DFT results

Crystal  Symmetry  Case  Method  Result  observed
Ga12InMg3  P4/mmm  -  r²SCAN  energy above the ground-state hull 98 meV atom⁻¹; cohesive energy per atom 2.59 eV per atom; density of states at the Fermi energy 0.33 per eV per atom; bare Sommerfeld coefficient 12.5 mJ/(mol K²); mass density 5.78 g/cm^3  -
AgAs4Au3Ba2  P-4m2  -  r²SCAN  energy above the ground-state hull 60 meV atom⁻¹; cohesive energy per atom 3.49 eV per atom; density of states at the Fermi energy 0.41 per eV per atom; bare Sommerfeld coefficient 9.6 mJ/(mol K²); mass density 9.09 g/cm^3; E_form (SOC) -0.632 eV per atom  -
CoCu2Ni6  P-6m2  -  r²SCAN  energy above the ground-state hull 91 meV atom⁻¹; cohesive energy per atom 4.41 eV per atom; density of states at the Fermi energy 0.93 per eV per atom; bare Sommerfeld coefficient 19.62 mJ/(mol K²); mass density 9.16 g/cm^3  -
Ag6Zn7  R-3m  -  r²SCAN  energy above the ground-state hull 0.0 meV atom⁻¹; cohesive energy per atom 2.17 eV per atom; density of states at the Fermi energy 0.22 per eV per atom; bare Sommerfeld coefficient 6.8 mJ/(mol K²); mass density 9.16 g/cm^3  -
Ga3La3Mn  C2/m  -  r²SCAN  energy above the ground-state hull 19 meV atom⁻¹; cohesive energy per atom 3.94 eV per atom; density of states at the Fermi energy 0.66 per eV per atom; bare Sommerfeld coefficient 10.85 mJ/(mol K²); mass density 6.25 g/cm^3  -
Co7FeSnTa3  R3m  under an applied pressure of 6 GPa  PBEsol+DMFT  linear specific heat coefficient γ 56.50 mJ/(mol K²)  -
scheelite-type BaMoO4  I41/a  -  r2SCAN, harmonic, at constant volume  r2SCAN harmonic phonon heat capacity at 298 K 115.8 J/(mol K)  heat capacity 114.7 J/(mol K) (298 K)
bcc wolfram (W)  -  -  r²SCAN  V(300 K) 15.98 Å^3/atom; density ρ at room temperature 19.11 g/cm^3; B_static 320 GPa; bulk modulus at 0 K 318 GPa; bulk modulus at room temperature 315 GPa; isobaric heat capacity at room temperature 24.1 J/(mol K)  volume 15.85 Å³/atom (diffraction), density 19.35 g/cm³ (bcc, 298 K, uncertain), bulk modulus 307 GPa, heat capacity 24.27 J/(mol K) (295 K)
Lu3CoO  R-3c  -  PBEsol+DMFT  linear specific heat coefficient γ 12.895 mJ/(mol K²)  -
rock-salt yttrium monoarsenide (YAs)  -  -  r²SCAN  mean coefficient of linear thermal expansion at room temperature 9.543 10⁻⁶/K; mean Gruneisen parameter ⟨γ⟩ (300 K) 1.481; constant-pressure heat capacity at room temperature 48.10 J/(mol K); entropy at 298.15 K 67.60 J/(mol K)  -
Th2C2As  C2/c  -  r2SCAN, quasi-harmonic to first order, at constant pressure, with the electrons' part, if any  heat capacity at constant pressure at room temperature (r2SCAN) 105.0 J/(mol K)  -
CuPbYb  P6_3/mmc  -  r²SCAN  energy above the ground-state hull 51 meV atom⁻¹; cohesive energy per atom 3.29 eV per atom; density of states at the Fermi energy 0.80 per eV per atom; bare Sommerfeld coefficient 5.67 mJ/(mol K²); mass density 10.91 g/cm^3; E_form (SOC) -0.401 eV per atom  -
CrPt3  P6_3/mmc  lattice fixed to that of CrCo3  PBEsol+DMFT  linear specific heat coefficient γ 13.588 mJ/(mol K²)  -
Pd2PtSr6  Pnnm  -  r²SCAN  energy above the ground-state hull 40 meV atom⁻¹; cohesive energy per atom 3.25 eV per atom; density of states at the Fermi energy 0.40 per eV per atom; bare Sommerfeld coefficient 8.37 mJ/(mol K²); mass density 4.44 g/cm^3; E_form (SOC) -0.492 eV per atom  -
Au3Ca3Ga  C2/m  -  r²SCAN  energy above the ground-state hull 42 meV atom⁻¹; cohesive energy per atom 3.54 eV per atom; density of states at the Fermi energy 0.54 per eV per atom; bare Sommerfeld coefficient 8.96 mJ/(mol K²); mass density 7.74 g/cm^3; E_form (SOC) -0.791 eV per atom  -
Ga2SrZn  Pnma  -  r²SCAN  energy above the ground-state hull 45 meV atom⁻¹; cohesive energy per atom 2.68 eV per atom; density of states at the Fermi energy 0.37 per eV per atom; bare Sommerfeld coefficient 3.52 mJ/(mol K²); mass density 5.44 g/cm^3  -